r2SCAN meta-GGA gives MnCo2CuN (P4/mmm) an absolute value of the nuclear quadrupole coupling constant of cobalt of 51.1 MHz, a highest Co NQR frequency of 10.4 MHz, a Cu-site Vzz of 0.22 ×10²¹ V/m², an EFG asymmetry parameter η at the Cu site of 0.00, an absolute value of the nuclear quadrupole coupling constant of copper of 1.16 MHz and a highest Cu NQR frequency of 0.579 MHz.

r2SCAN meta-GGA predicts that Fe₅IrPt₂ (I4/mmm) has a Js of 1.86 T and a spin polarisation at the Fermi level of -70 %.

r2SCAN with spin–orbit coupling gives Rb2AgIrCl6 (Fm-3m) a SOC-induced valence-band spin splitting of 0.00 meV, a spin-splitting coefficient αVB of 0.00 eV Å, a spin-orbit-induced spin splitting in the conduction band of 0.00 meV and a CB spin-splitting coefficient α of 0.00 eV Å.

r2SCAN+rVV10 shifted to the HSE06 gap predicts that ordered Cs₀.₆Na₀.₄Br (Immm) has a static refractive index n(0) of 1.69, a high-frequency dielectric constant ε∞ of 2.87, an index of refraction n for 589 nm light of 1.72, a Δn (long-wavelength limit) of 0.001, a Δn(589 nm) of 0.001 and an Abbe number Vd of 37.

r2SCAN meta-GGA predicts that TiTaP₂ (P3̄m1) has a DOS at EF of 0.67 per eV per atom.

r2SCAN meta-GGA predicts that MgNiAs (P4/nmm) has a computed energy band gap of 0.00 eV.

r2SCAN meta-GGA predicts that W₃Co₃Al₂ (R32) has a density of electronic states g(E) within roughly 0.2 eV on either side of the Fermi level of 0.820 states/eV per atom.

r2SCAN+rVV10 gives AuSbCl₆ (P1̄) an electron effective mass at 2° from [110] of 0.38 mₑ, an electron effective mass at 6° from [11̄0] of 2.0 mₑ and a me* at 2° from the ab-plane normal of 10 mₑ.

HSE06 with spin–orbit coupling predicts that conduction electrons in rubidium arsenide (P6₃/mmc) has a Seebeck coefficient at 900 K and a carrier concentration of 1e+18 cm⁻³ of -190 uV/K, a Seebeck coefficient at 900 K and a carrier concentration of 1e+19 cm⁻³ of -176 uV/K and a Seebeck coefficient at 900 K and a carrier concentration of 1e+20 cm⁻³ of -84 uV/K.

r2SCAN+rVV10 predicts that LaSe(100)/La₂SiO₅(010) (remark: this method failed a lab check: work of separation) has a work of separation W_sep of 0.929 J/m2.

r2SCAN+rVV10 with HSE06 band edges gives the point defect As_In in chalcopyrite In₀.₅Ga₀.₅As a photoluminescence linewidth at room temperature for recombination of a valence-band hole with the defect in charge state 0 of 0.19 eV.

r2SCAN+rVV10 gives Ir2AgZn9 (P4/mmm) a density of electronic states g(E) within roughly 0.4 eV on either side of the Fermi level of 0.278 states/eV per atom.

r2SCAN meta-GGA gives barium hexafluorosilicate (Fm3̄m) (ε_biax = +1.5% in the (001) plane) a lowest zone-centre optic mode frequency (negative when imaginary) of 15.83 cm-1, a one-third of the trace of the high-frequency dielectric tensor of 1.732, a n_avg (long-wavelength limit, mean over directions) of 1.316 and a ne − no of 0.003.

Experiment gives C3H9SBr (P21/m) a volume of 11.15 Å³/atom (293 K, diffraction). r2SCAN+rVV10 predicts that C₃H₉SBr (P2₁/m) has a V/N of 10.3 A^3/atom.

r2SCAN meta-GGA gives Ni₁₅AlGe₄ (P4/mmm) a Js of 0.093 T and a spin polarisation at the Fermi level of -68 %.

r2SCAN meta-GGA predicts that Rh₇Ga₃ (C2/m) has a hyperbolic spectral bandwidth Δ(ħω) of 0.00 eV and an interband ε2 averaged over 800–2500 nm of 64.